Calculated properties

DFT-LDA predicts that tetragonal ordered PbSe₀.₂₅Te₀.₇₅ [P4/mmm] (remark: doubtful: the gap is so narrow that the bands may be crossed or inverted) has a computed electronic band gap of 0.09 eV.
r2SCAN meta-GGA gives trigonal thallium magnesium cadmium fluoride (Tl₃MgCd₂F₉) [P-3m1] a heat of formation of -2.54 eV/atom.
r2SCAN meta-GGA predicts that SrNi2Sb2 [I4/mmm] has an imaginary dielectric function ε2 (interband only) at 0.5 eV of 26, an imaginary dielectric function ε2 (interband only) at 0.75 eV of 14, an imaginary dielectric function ε2 (interband only) at 1 eV of 9.7, an imaginary dielectric function ε2 (interband only) at 1.25 eV of 17, an imaginary dielectric function ε2 (interband only) at 1.5 eV of 15 and an imaginary dielectric function ε2 (interband only) at 2 eV of 13.
r2SCAN meta-GGA predicts that monoclinic Pd₅Ga intermetallic [C2/m] has a ρλ figure of merit along the worst transport axis of 14.2 ×10⁻¹⁶ Ω m².
r2SCAN meta-GGA gives rhombohedral MgNi₆Al₈ intermetallic [R-3] an average interband ε₂ between 800 and 2500 nm of 19.
r2SCAN, with independent particles predicts that PtSi2 [Cmce] has a 365 nm k value of the film of 3.03 and a n_film(365 nm) of 3.13.
DFT (PBEsol) predicts that Sn6S3Te2Se [Cm] has an incompressibility of 47 GPa.
r2SCAN meta-GGA gives tetragonal La₂Pt₃AuZn₄ intermetallic [P-4m2] a heat of formation of -0.80 eV/atom.
r2SCAN+rVV10 predicts that triclinic C₆H₁₄Cl₄N₂Pd [P-1] has a computed electronic band gap of 1.83 eV.
r2SCAN meta-GGA predicts that MgGa2O4 [R3m] has a heat of formation of -2.36 eV/atom.
r2SCAN meta-GGA gives monoclinic sodium lithium zirconium oxide (Na₂Li₂ZrO₄) [C2/m] a lowest Γ-point phonon frequency excluding acoustic modes (imaginary reported as negative) of 152.8 cm^-1, a mean electronic dielectric constant ε∞ of 3.073 and a n_avg (long-wavelength limit, mean over directions) of 1.753.
r2SCAN+U predicts that tetragonal manganese tin molybdenum oxide (MnSnMoO₆) [P4₂nm] has a magnetic moment per atom of 0.56 μ_B/atom.
r2SCAN+rVV10 predicts that monoclinic sodium dysprosium chloride (Na₃DyCl₆) [P2₁/c] has a heat of formation of -2.37 eV/atom.
r2SCAN meta-GGA gives tetragonal TiW₆Cr intermetallic [P4/mmm] an incompressibility of 283 GPa.
r2SCAN meta-GGA gives cubic Sc₆CBi₂ [Fm-3m] a Sc-projected spin moment magnitude from a calculation with spin-orbit coupling of 0.34 Bohr magnetons and a total spin magnetization with SOC of 4.50 μB per formula unit.
r2SCAN with spin–orbit coupling predicts that tetragonal RhIn₃ intermetallic [P4₂/mnm] (remark: The undoped crystal's own electrons and holes change the coefficient by 10 μV/K or more up to 10²¹ per cm³ at 300 K, up to 10²¹ at 600 K and up to 10²¹ at 900 K, and the second set's often at heavier doping and lower temperature too. Those values, of which some even have their sign reversed, hang on the overlap, and on giving electrons and holes the same relaxation time. HSE06 gives these bands no gap) has an intrinsic Seebeck coefficient along the a axis at 300 K of -10 uV/K, an intrinsic Seebeck coefficient along the a axis at 600 K of -21 uV/K, an intrinsic Seebeck coefficient along the a axis at 900 K of -33 uV/K, a thermoelectric power of the undoped crystal parallel to the c axis at 300 K of 9 uV/K, a thermoelectric power of the undoped crystal parallel to the c axis at 600 K of 13 uV/K and a thermoelectric power of the undoped crystal parallel to the c axis at 900 K of 7 uV/K.
r2SCAN meta-GGA predicts that NbAs [Pnma] has a computed electronic band gap of 0.00 eV. When NbAs (I41md) is measured, the band gap is 0 eV (a metal, no gap).
r2SCAN with HSE06 band edges gives NaPO3 [P-1] (remark: only lower bounds) a p-type limit of EF − EV of 0.96 eV and an n-type Fermi-level limit below the conduction band edge of 1.96 eV.
BLYP gives orthorhombic lanthanum copper germanide (La₃CuGe₃) [Imm2] ((001) plane strained biaxially by -3%) a DOS near EF (about ±0.2 eV) of 0.762 states/eV per atom.
r2SCAN meta-GGA gives tetragonal Ca₅CuGa₄ intermetallic [P4/mmm] a second-order elastic constant C11 of 63.7 GPa, a second-order elastic constant C12 of 30.7 GPa, a second-order elastic constant C13 of 31.6 GPa, a second-order elastic constant C33 of 63.7 GPa, a second-order elastic constant C44 of 38.0 GPa and a second-order elastic constant C66 of 41.0 GPa.
r2SCAN meta-GGA gives orthorhombic vanadium ruthenium germanide (V₁₂RuGe₃) [Pmmm] a heat of formation of -0.36 eV/atom.
r2SCAN+rVV10 predicts that PdSiSe [Pca21] has a computed minimum direct band gap of 0.74 eV.
HSE06 with spin–orbit coupling gives hole transport in tetragonal Ca₂Ge₇O₁₆ [P-4b2] (remark: The holes are so heavy that they may hop rather than move in bands, which the calculation assumes) a peak relaxation-time-normalized power factor at 300 K of 6.2 ×10¹⁰ W/(m K² s), a peak relaxation-time-normalized power factor at 600 K of 9.9 ×10¹⁰ W/(m K² s) and a peak relaxation-time-normalized power factor at 900 K of 11 ×10¹⁰ W/(m K² s).
r2SCAN meta-GGA gives Pt7AuBi2Sb2 [I4/mmm] a DOS(EF) of 0.54 per eV per atom.